NiFeCl6 in C2/m
functional: r²SCAN+U+rVV10 shifted to the HSE06 gap
theoretical absorption onset relative to the band gap: 0.71 eV
optical absorption edge at 10 μm⁻¹ (direct transitions only): 2.35 eV
linear absorption coefficient (direct transitions, 589 nm): 5.0 per μm
ideal solar conversion efficiency of a 0.5 micron thick PV cell without phonon-assisted absorption: 14.0 %

AgIn8Bi2 in C2/m
functional: r²SCAN
L*: 92
a* (CIELAB colour): 0.00
b* value: 0.00
C*ab: 0.00

Co₂NiAl in P4/mmm, no. 123
functional: PBEsol
atomic volume: 11.0 A^3/atom

MnPtZn in Imm2, no. 44
functional: r²SCAN
abs(CQ) for Zn: 8.30 MHz
highest-frequency Zn NQR line: 2.33 MHz

Li₂CaSiS₄ in I-42m, no. 121
functional: r²SCAN, for one domain at 0 K
magnitude of d33 along [001]: 0.0 pC/N

FeCoRuGe in F-43m, no. 216, 1:1 superlattice
functional: PBEsol+DMFT
largest persistent d-electron local moment in the paramagnet: 2.651 μ_B
largest instantaneous d-shell magnetic moment: 2.833 μ_B

Zn₄AsNI₂ in I-4, no. 82
functional: r²SCAN
electron effective mass mn* (density of states): 0.16 m_0
effective density of states for electrons at T = 300 K: 1.7e+18 cm⁻³
energy distance from the lowest conduction band to the next: 1.00 eV
effective mass of holes: 0.76 m_0
mdh*: 1.5 m_0
Nv at 300 K: 4.8e+19 cm⁻³

a-Zr–Nb–La–O (16.4 at.% Zr, 9.8 at.% Nb, 6.6 at.% La and 67.2 at.% O)
functional: r²SCAN+rVV10
remark: a learned potential made the glass
electronic dielectric constant: 4.72
static dielectric constant: 25.0

Sc₅Cu₂ in C2/c, no. 15
functional: r²SCAN
real part of the dielectric function at 633 nm: -2.0
ε2 at 633 nm: 18

Sc₃Mn₄Al₄ in Immm, no. 71
functional: r²SCAN
heat of formation: -0.23 eV per atom

Y₆BiAs₅ in C2/m, no. 12
functional: r²SCAN+rVV10
single-crystal elastic constant C44: 66.5 GPa
single-crystal elastic constant C55: 67.1 GPa
single-crystal elastic constant C66: 53.2 GPa
single-crystal elastic constant C15: -19.2 GPa
single-crystal elastic constant C25: 19.4 GPa
single-crystal elastic constant C35: 0.0 GPa

BaCdSn₂Te₄ in P2/m, no. 10
functional: PET-OMAD-S (machine-learned potential)
bulk modulus B0: 38 GPa

FrAt₂ in C2/m, no. 12
functional: r²SCAN+SOC
r2SCAN band gap with spin-orbit coupling: 0.91 eV

Tb2PtAl4Si2 in I4/mmm
functional: PBEsol
resistivity of a square wire of width 8 nm at 300 K: 31.6 μΩ cm

PbGdAgTe3 in P21/m
functional: r²SCAN+rVV10
absolute local spin moment on Gd including SOC: 7.00 μ_B

CaB₄S₇ in Pmn2₁, no. 31
functional: r²SCAN
rms displacement of S along the a axis at 298 K: 0.076 Å
rms displacement of S along the b axis at 298 K: 0.081 Å
root-mean-square displacement of sulfur along the c axis at 298 K: 0.076 Å

Sc₂CrHfS₆ in R3, no. 146
functional: r²SCAN shifted to the HSE06 gap
long-wavelength refractive index: 2.95
electronic dielectric constant: 8.68
589 nm refractive index: 2.55
Δn (long-wavelength limit): 0.273
birefringence (λ = 589 nm): 0.526
optical absorption edge at 1 μm⁻¹ (direct transitions only): 1.56 eV

HgSnS in Cmme, no. 67
functional: r²SCAN+rVV10
density: 7.80 g/cm³
cohesive energy: 2.72 eV per atom
electronic density of states at the Fermi level N(EF): 0.13 per eV per atom

Li₂LaYSe₄ in P2/m, no. 10
functional: r²SCAN
static k value: 23.6

Sr2MgAg3Al4 in P-4m2
functional: r²SCAN
imaginary part of the interband dielectric function at 3 eV: 7.7
imaginary part of the interband dielectric function at 5 eV: 3.7

TaAu5 in Amm2, neutral Au vacancy (site 3 of 5), 36-atom cell
functional: r²SCAN
mean density of states in a window of roughly ±0.4 eV centred on EF: 0.486 states/eV per atom

CaIrAl in Pbcm, no. 57
functional: r²SCAN
abs(CQ) for Al: 10.5 MHz
highest-frequency Al NQR line: 2.90 MHz

Cu₄MnCl₆F in F-43m, no. 216
functional: r²SCAN+U
Cl quadrupolar asymmetry parameter ηQ: 0.03
abs(CQ) for Cl: 25.1 MHz
highest-frequency Cl NQR line: 12.6 MHz
electric field gradient Vzz at F: 0.00 ×10²¹ V/m²

CsAuI₂Br in I4/mmm, no. 139
functional: r²SCAN+rVV10 shifted to the HSE06 gap
RI at 589 nm (polarization ⊥ c): 0.91
refractive index along the c axis at 589 nm: 2.42

Ni on SiGe(001)
functional: r²SCAN
interface energy: -0.88 J/m^2

La₂Ni₃GaSi₄ in P-4m2, no. 115
functional: r²SCAN
average QTAIM charge of La: 1.48 e
average QTAIM charge of Ni: -0.65 e
average QTAIM charge of Ga: 0.00 e
average QTAIM charge of Si: -0.25 e

Ti₂Ta₂In in I4/mmm, no. 139, wavelength: 555, thickness: 200
functional: PBEsol, from the optical spectrum
ωp,intra: 4.51 eV

BiNiIn₂O₆ in R3, no. 146
functional: r²SCAN+U
density of states at the Fermi level with spin-orbit coupling: 0.16 per eV per atom

SrAu₄Ga₈Si in P4mm, no. 99
functional: r²SCAN
wavelength of the reflectance dip: 600 nm
reflectivity at the dip wavelength: 58 %

Ti₂Ni in I4/mmm, no. 139, +1.2% equibiaxial strain in (001)
functional: HSE06
atomic volume: 14.5 A^3/atom
measured: unstrained Ti2Ni (Fd-3m): volume 15.11 Å³/atom (diffraction)

La₂Si₂O₇ in P1, no. 1, Fe at the La position, on the 1a site, fractional coordinates 0.06, 0.53, 0.48
functional: r²SCAN with HSE06 band edges
remark: further charges may be stable
emission linewidth at 300 K for electron capture by the 0 charge state: 0.74 eV

LiZnSb in F-43m, no. 216, p-type carriers
functional: r²SCAN+SOC
remark: The undoped crystal's own electrons and holes change the coefficient by 10 μV/K or more up to 10¹⁸ per cm³ at 900 K, and the second set's often at heavier doping and lower temperature too. Those values hang on the gap, and on giving electrons and holes the same relaxation time. r2SCAN usually makes a gap too narrow. HSE06 gives these bands a gap of 1.17 eV
thermopower S with 1e+18 carriers/cm³ at 300 K: 381 μV/K
thermopower S with 1e+19 carriers/cm³ at 300 K: 194 μV/K
thermopower S with 1e+20 carriers/cm³ at 300 K: 67 μV/K